Computed values

| Formula | Space group | System | Method | Result | measured |
|---|---|---|---|---|---|
| Ti₂CS MAX phase | - | +2% (0001) biaxial strain | RPBE | density of states within about 0.2 eV of the Fermi level 0.305 states/eV per atom; energy relative to the unstrained cell 11.38 meV/atom; mean in-plane stress, positive in tension 6.590 GPa | - |
| Mn₂IrPt | No. 225 | - | GGA-PBE | formation energy -0.2 eV per atom | - |
| CuAu-ordered GaAlAs2 | P-4m2 | +1% biaxial strain in the (001) plane | GGA-PBEsol | lowest optical phonon at the zone centre (negative if imaginary) 82.52 cm⁻¹ | - |
| NaCuSn4Te5 | I-4 | - | HSE06 hybrid DFT | computed least direct gap 0.74 eV | - |
| vacancy-ordered double perovskite Cs2SnCl6 | Fm-3m | at 3 GPa | HSE06@PBE | computed smallest direct gap 3.682 eV | Cs2SnCl6 (Fm-3m) at ambient pressure: optical gap = 4.89 eV (powder, diffuse reflectance) |
| Bi₂GeTeO₈ | No. 2 | - | HSE06 hybrid DFT | computed band gap 4.1 eV | - |
| wurtzite boron nitride | - | under 10 GPa | GFN1-xTB (tight binding) | hole mass (harmonic mean over directions) 0.973 m_e | - |
| CsCd₄As₃ | No. 123 | temperature: 300 | Boltzmann equation in PET-MAD, on a structure that the potential relaxed and DFT didn't | mean lattice thermal conductivity at 300 K by the Boltzmann equation in a learned potential 0.91 W/(m K); lattice thermal conductivity in its best direction at 300 K by the Boltzmann equation in a learned potential 1.09 W/(m K); lattice thermal conductivity in its worst direction at 300 K by the Boltzmann equation in a learned potential 0.56 W/(m K); ratio of the best direction's lattice thermal conductivity to the worst's at 300 K by the Boltzmann equation in a learned potential 1.95; mean lattice thermal conductivity with one isotope of each element at 300 K by the Boltzmann equation in a learned potential 0.91 W/(m K); mean width of the phonons, as a share of their frequency, at 300 K by the Boltzmann equation in a learned potential 5.9 % | - |